Values from experiment

Q: What cell volume V has been measured for C6H2N3Cl3 (P21, Z = 2, 80 K, diffraction)?
A: 403.9 Å³, or 14.43 Å³ per atom.

Q: What cell volume V has been measured for H2CN2 (Pna21, Z = 24, 200 K, diffraction)?
A: 1227 Å³, or 10.22 Å³ per atom.

Task: give the experimental result for BaHgO2 (R-3m, hexagonal axes, 12 atoms per cell, powder, diffraction).
Answer: cell volume V 281.6 Å³, or 23.47 Å³ per atom

Task: give the experimental result for H3C2N2O (Cmcm, 64 atoms per cell, 299 K, diffraction).
Answer: cell volume V 588.6 Å³, or 9.20 Å³ per atom

Task: give the experimental result for Sb (A7, R-3m, 6 atoms per cell, hexagonal axes).
Answer: cell volume V 179.8 Å³, or 29.96 Å³ per atom

Q: What cell volume V has been measured for MgS (rock-salt (NaCl type), Fm-3m, 8 atoms per cell)?
A: 142.2 Å³, or 17.78 Å³ per atom.

Q: What cell volume V has been measured for ReAgH8C2N2O4 (P-1, 36 atoms per cell, 100 K, diffraction)?
A: 377.3 Å³, or 10.48 Å³ per atom.

Task: give the experimental result for RbAu5 (P6/mmm, 6 atoms per cell, diffraction).
Answer: cell volume V 127.7 Å³, or 21.29 Å³ per atom

Q: What cell volume V has been measured for Na (P63/mmc, 2 atoms per cell, 5 K, diffraction)?
A: 75.63 Å³, or 37.81 Å³ per atom.

Q: What cell volume V has been measured for CdH8C6N2Cl2 (P21/m, Z = 2, 293 K, diffraction)?
A: 450.7 Å³, or 11.86 Å³ per atom.

Task: give the experimental result for Zn2TiO4 (cubic spinel, Fd-3m, Z = 8, ceramic, as sintered, X-ray diffraction).
Answer: cell volume V 607.6 Å³, or 10.85 Å³ per atom

Task: give the experimental result for Pu2C3 (bcc, I-43d, 40 atoms per cell).
Answer: cell volume V 537.2 Å³, or 13.43 Å³ per atom

Q: What cell volume V has been measured for TaS2 (P63/mmc, Z = 2)?
A: 114.9 Å³, or 19.16 Å³ per atom.

Q: What cell volume V has been measured for NaSbCO2F3 (C2/c, 64 atoms per cell, diffraction)?
A: 883.6 Å³, or 13.81 Å³ per atom.

Q: What cell volume V has been measured for U3Si2 (tetragonal, P4/mbm, 10 atoms per cell)?
A: 209.5 Å³, or 20.95 Å³ per atom.

Q: What cell volume V has been measured for Li17Ag3Sn6 (P31m, Z = 1, 223 K, diffraction)?
A: 479.1 Å³, or 18.43 Å³ per atom.